Calculated properties

Crystal	Space group	Case	Functional	Result	experimental value
La3RhGa2	No. 62	-	r²SCAN	plasma frequency 1.80 eV; v_F,rms 2.15 ×10⁵ m/s; ρ_0λ product 35.3 ×10⁻¹⁶ Ω m²; min. plasma freq. 1.22 eV; maximum plasma frequency 2.39 eV; resistivity × MFP along the best axis 20.8 ×10⁻¹⁶ Ω m²	-
CaPd2Sn	No. 166	-	GGA-PBEsol	bulk elastic modulus 50 GPa	-
ω-hafnium	-	Hf 4f XPS peak, reference: hafnium, in space group 194	r²SCAN	binding energy relative to the Fermi level 14.01 eV; core-level shift -0.19 eV; ΔBE (initial-state contribution) -0.17 eV; final-state screening contribution to the chemical shift -0.01 eV	-
CuInGa3	No. 11	(100) surface, 11.9-Å-thick slab	DFT-LDA	E_vac − E_F 4.3 eV	-
CsSc3HfGeN3	No. 63	-	GGA-PBEsol	average volume per atom 18 Å³ per atom	-
CaRu2CP	No. 63	-	r²SCAN	volume-specific absorption cross-section σ_abs/V of a small sphere in H₂O (400–700 nm) 13 μm²/μm³; volume-specific absorption cross-section σ_abs/V of a small sphere in H₂O (700–1350 nm) 7.7 μm²/μm³	-
cadmium sulfide (CdS)	No. 186	-	GGA-PBEsol	average volume per atom 25 Å³ per atom	CdS (F-43m): volume = 24.81 Å³/atom (diffraction)
ThNi2Ir3	No. 191	(0001) surface, NM calculation	r²SCAN	surface formation energy 2.6 J/m2	-
K2BaIrO5	No. 71	-	r²SCAN	magnitude of the Ir spin magnetic moment with spin-orbit coupling 0.97 μ_B	-
MgTiSiO5	No. 1	-	r²SCAN	convex hull distance ΔE_hull 57 meV atom⁻¹; E_coh 6.27 eV atom⁻¹; ρ_calc 3.54 g cm⁻³	-
RhSe4	No. 14	-	HSE	calculated E_gap 0.0 eV	-
BiCu7O12	No. 204	-	r²SCAN	net spin moment 0.0 μB/atom	-
Cu5Al	No. 216	-	r2SCAN+SOC	E_form 0.0 eV atom⁻¹	-
orthorhombic silicon phosphide	-	-	OFR2	E_form -0.2 eV atom⁻¹	formation enthalpy = -62 kJ/mol (298 K, relative to white phosphorus)
barium germanate (BaGeO3)	No. 19	-	r²SCAN	rate of change of band-gap energy with temperature at 300 K -1.57 meV/K; zero-point renormalization of the band gap -581 meV; E_g(300 K) − E_g(static lattice) -892 meV; E_g(300 K) − E_g(0 K) -311 meV; average electronic dielectric constant 3.10	-
Re3Ru5	No. 187	-	GGA-PBEsol	ρ(300 K) 11 uOhm cm	-